{"compound": "SnTe2", "space_group": "R-3m", "method": "r²SCAN+D3(BJ)", "mean atomic volume [Å³ per atom]": 31.7}
{"compound": "CdIn2SiN4", "space_group": "Pmn21", "method": "r2SCAN", "mean atomic volume [Å³ per atom]": 13.6}
{"compound": "BaSr3Ag", "space_group": "Pm-3m", "method": "r2SCAN", "mean atomic volume [Å³ per atom]": 51.2}
{"compound": "CaScSb2", "space_group": "I4/mmm", "system": "(001) biaxial strain, ε = +2.4%", "method": "r2SCAN", "mean atomic volume [Å³ per atom]": 29.6}
{"compound": "ZrW2NbC4", "space_group": "C2/m", "system": "(001) biaxial strain, ε = +1.6%", "method": "PBEsol", "mean atomic volume [Å³ per atom]": 11.2}
{"compound": "CdHgS2", "space_group": "P-4m2", "system": "m/n superlattice, m = 4, n = 4", "method": "r2SCAN", "mean atomic volume [Å³ per atom]": 25.7}
{"compound": "AgNiCu2", "space_group": "Pmm2", "method": "r2SCAN", "mean atomic volume [Å³ per atom]": 12.6}
{"compound": "LaPtI", "space_group": "P-3m1", "method": "r²SCAN+rVV10", "mean atomic volume [Å³ per atom]": 32.4}
{"compound": "tetragonal Sr3Ru2O7", "system": "(001) biaxial strain, ε = -2.4%", "method": "MACE-MPA-0 (machine-learned potential)", "mean atomic volume [Å³ per atom]": 13.2, "observed": "unstrained Sr3Ru2O7 (I4/mmm): volume 12.96 Å³/atom (diffraction)"}
{"compound": "BaSrAuBi", "space_group": "F-43m", "method": "r²SCAN+rVV10", "mean atomic volume [Å³ per atom]": 33.3}
{"compound": "BaNd2CuO5", "space_group": "Pnma", "method": "r²SCAN+U", "mean atomic volume [Å³ per atom]": 15.0, "observed": "BaNd2CuO5 (P4/mbm): volume 14.52 Å³/atom (diffraction)"}
{"compound": "Ti4C3", "space_group": "C2/m", "method": "r2SCAN", "mean atomic volume [Å³ per atom]": 11.5}